Simulation summary

Formula  Symmetry  System  Theory  Remark  Result  measured
Ba3In2OsO9  Immm  -  DFT-r2SCAN  -  Fermi-level density of states g(E$_F$) in the presence of SOC 0.17 per eV per atom  -
W$_9$CoAl$_3$C$_3$  P6$_3$/mmc, No. 194  -  DFT-r2SCAN  -  5d orbital population per W atom (occupied states) 4.9; centre of gravity of the occupied W 5d states with respect to the Fermi energy -3.47 eV; 3d orbital population per Co atom (occupied states) 7.9; centre of gravity of the occupied Co 3d states with respect to the Fermi energy -2.31 eV; 3p orbital population per Al atom (occupied states) 2.4; centre of gravity of the occupied Al 3p states with respect to the Fermi energy -4.30 eV  -
Fr$_2$TlCuF$_6$  Fm$\bar{3}$m, No. 225  -  DFT-r2SCAN  -  formation energy -2.3 eV/atom  -
C$_{14}$H$_{20}$N$_2$O$_3$  C2, No. 5  -  r2SCAN+rVV10  -  effective mass of electrons 7.50 m_e  -
Bi$_3$InSb$_2$Te$_9$  Cm, No. 8  free-standing 2D crystal, 2-layer slab  rVV10  -  energy of cleavage 0.4 J/m^2  -
Cu$_4$InAl  F$\bar{4}$3m, No. 216  -  DFT-r2SCAN  metallic, and in good metals electrons carry most of the heat  Pugh's ductility index (B/G) 2.12; compressional wave velocity 5.18 km/s; transverse sound velocity 2.79 km/s; average elastic wave velocity v$_m$ 3.12 km/s; θ$_D$ 388 K; theoretical minimum κ$_L$ 1.0 W/mK  -
Cd$_2$Sn$_2$Sb$_3$As  C2, No. 5  -  r2SCAN+rVV10  -  average phonon frequency of the Cd atoms 96 cm⁻¹; average phonon frequency of the Sn atoms 126 cm⁻¹; average phonon frequency of the Sb atoms 119 cm⁻¹; average phonon frequency of the As atoms 162 cm⁻¹  -
Rb2KAlAs2  Ibam  -  r2SCAN+rVV10  -  Pugh's ductility index (B/G) 1.63; compressional wave velocity 3.26 km/s; transverse sound velocity 1.89 km/s; average elastic wave velocity v$_m$ 2.10 km/s; θ$_D$ 197 K; theoretical minimum κ$_L$ 0.39 W/mK  -
Ti$_3$Mo$_2$Zn  P4/mmm, No. 123  (101) face, film thickness 6.0 Å  r2SCAN+SOC  doubtful: it includes the strain energy of another functional's geometry  surface energy γ 2.4 J/m^2  -
RbKZn$_2$Bi$_2$  P$\bar{3}$m1, No. 164  -  DFT (LDA)  -  formation energy -0.2 eV/atom  -
Im-3m Ta(110) on I4/mmm Sr2TiO4(001)  -  -  r2SCAN+rVV10 with HSE06 band edges  this method failed a lab check: a barrier's change between two metals on one substrate  electron injection barrier -0.09 eV; hole injection barrier 3.63 eV  -
Ru$_6$Sn$_5$P  Immm, No. 71  -  DFT-PBEsol  -  θ$_D$ from the mean sound velocity 309.9 K  -
antiperovskite Sr$_3$NSb  -  biaxially strained by -3% in the (001) plane, cell otherwise fixed  DFT-HSE06  -  computed energy gap 0.7 eV  unstrained Sr3NSb (Pm-3m): band gap = 1.15 eV (powder, diffuse reflectance)
PtSeTe on WSi2N4  -  -  r2SCAN+rVV10  -  interlayer binding energy 16.57 meV Å⁻²; interfacial distance 3.595 angstrom; dipole-induced potential step at the interface 0.184 eV  -
Yb$_2$Zn(SO$_4$)$_2$(TeO$_3$)$_2$  P$\bar{1}$, No. 2  -  DFT-r2SCAN  -  n-type DOS effective mass 12 m_e; effective conduction band density of states (300 K) 1.1e+21 cm⁻³; gap to the next-higher conduction band in the same spin channel 0.00 eV; energy distance to the bottom of the conduction band of opposite spin 3.78 eV; hole mass 5.3 m_e; hole DOS effective mass 8.6 m_e  -
RbLiLa2Se4  Cmcm  -  r2SCAN+rVV10  -  single-axis rms displacement u$_{rms}$ (Rb, 0 K) 0.055 angstrom; single-axis rms displacement u$_{rms}$ (Li, 0 K) 0.088 angstrom; single-axis rms displacement u$_{rms}$ (La, 0 K) 0.037 angstrom; single-axis rms displacement u$_{rms}$ (Se, 0 K) 0.046 angstrom  -
MgBeZn2O4  I-42m  -  DFT-PBEsol  -  lowest zone-center optical phonon frequency (negative if imaginary) 164.6 cm⁻¹; mean electronic dielectric constant ε$_∞$ 3.822; n$_∞$ (orientational average) 1.955; birefringence Δn (n$_e$ − n$_o$) 0.003  -
Nb3W3Mo3Mn2Fe  Imm2  -  DFT (LDA)  -  net magnetization 0.1 μ_B/atom  -
CaAg$_3$  P6$_3$/mmc, No. 194  -  DFT-r2SCAN  -  ρ 7.26 g cm⁻³; decomposition energy (negative if stable) 60 meV/atom; cohesive energy 2.85 eV/atom; DOS(E$_F$) 0.34 per eV per atom  -
TiMoP  P$\bar{6}$2m, No. 189  -  DFT-r2SCAN  -  electric field gradient V$_{zz}$ at Ti -3.29 ×10²¹ V/m²; (V$_{xx}$ − V$_{yy}$)/V$_{zz}$ at the Ti site 0.94; magnitude of the Ti quadrupole coupling constant 19.6 MHz; highest ν$_{NQR}$(Ti) 3.81 MHz; electric field gradient V$_{zz}$ at Mo 3.82 ×10²¹ V/m²; (V$_{xx}$ − V$_{yy}$)/V$_{zz}$ at the Mo site 0.19  -
LaAg$_{35}$  P4/mmm, No. 123  (201) face  DFT-r2SCAN  -  surface energy γ 0.9 J/m^2  -
platinum dioxide  P6$_3$mc, No. 186  chlorine atom occupying an oxygen lattice site (Cl$_\text{O}$), 2b position, fractional coordinates 1/3, 2/3, 0.39, at the chemical potentials of the compound's decomposition products  r2SCAN+rVV10 with HSE06 band edges  further charges may be stable  midgap formation energy 2.50 eV  -
Hf$_2$Au contact on diamond(001)  -  -  r2SCAN with HSE06 band edges  this method failed its lab check  electron injection barrier 4.20 eV; hole injection barrier 1.10 eV  -
film of face-centered cubic silver(111) on monoclinic magnesium tungstate (010)  -  -  r2SCAN+rVV10 with HSE06 band edges  this method failed a lab check: a barrier's change between two metals on one substrate  electron injection barrier 0.816 eV; hole injection barrier 4.00 eV  -